{"compound": "Tc-Mn-Os compound Tc3Mn4Os", "space_group": "Pm", "system": "double counting: fixed, kelvin: 600", "method": "PBEsol+DMFT at 600 K with a fixed double counting, paramagnetic", "paramagnet's gap by DMFT [eV]": 0.0, "paramagnet's largest lasting local moment along one axis by DMFT [μB]": 2.10, "largest instantaneous local moment along one axis by DMFT [μB]": 2.84}
{"compound": "ScHf4Rh5", "space_group": "P4/mmm", "system": "(101) surface, 6.3 Å film", "method": "DFT-HSE06", "remark": "doubtful: it includes the strain energy of another functional's geometry", "surface energy [J/m2]": 2.11}
{"compound": "calcium zirconium oxide Ca2Zr7O16", "space_group": "R-3", "method": "DFT-HSE06", "calculated band gap [eV]": 5.49}
{"compound": "BaSi4O9", "space_group": "P-6c2", "system": "Fe on Si's site, site 2c at 1/3 2/3 0, in the growth that favours it most", "method": "r2SCAN with HSE06 band edges", "formation energy with Fermi level in mid gap [eV]": 0.57}
{"compound": "Li3POSe3", "space_group": "Cm", "method": "DFT (LDA)", "remark": "doubtful: it includes the strain energy of another functional's geometry", "energy of formation [eV/atom]": -1.20}
{"compound": "magnesium vanadium nitride Mg3VN3", "space_group": "Cmcm", "method": "r2SCAN with spin–orbit coupling", "valence spin splitting [meV]": 0.00, "valence spin splitting coefficient α [eV Å]": 0.00, "conduction spin splitting [meV]": 0.00, "conduction spin splitting coefficient α [eV Å]": 0.00}
{"compound": "C9H6Br2Cl2N4O2", "space_group": "P-1", "method": "r2SCAN+rVV10", "energy above hull [meV/atom]": 217, "cohesive energy [eV/atom]": 4.77, "density [g/cm³]": 2.32}
{"compound": "gamma′-trinickel aluminide", "space_group": "Pm-3m", "method": "DFT-r2SCAN", "bulk modulus [GPa]": 203, "observed": "bulk modulus = 171 GPa"}
{"compound": "Pd-In-Bi compound PdInBi", "space_group": "Cmcm", "method": "r2SCAN+rVV10", "exfoliation energy [meV/Å²]": 38.7, "exfoliation energy [meV/atom]": 95, "layer states at Fermi level [per eV per atom]": 0.42, "layer work function [eV]": 4.14, "layer thickness between outermost nuclei [Å]": 6.93}
{"compound": "La-Ir compound La7Ir3", "space_group": "P63mc", "system": "neutral Ir-on-La antisite (site 3 of 3), 40-atom supercell", "method": "DFT-r2SCAN", "largest shift of a host atom [Å]": 0.470}
{"compound": "LaCrTeO6", "space_group": "P-31c", "method": "r2SCAN+U", "sizes of spin moments (with spin-orbit coupling, Cr) [μB]": 2.43}
{"compound": "cobalt germanide Co3Ge7", "space_group": "Im-3m", "method": "DFT-r2SCAN", "shear modulus [GPa]": 78.4, "Young's modulus [GPa]": 198, "Poisson ratio": 0.26, "density [g/cm³]": 7.90, "hydrostatic bulk modulus [GPa]": 139, "universal anisotropy index": 0.10}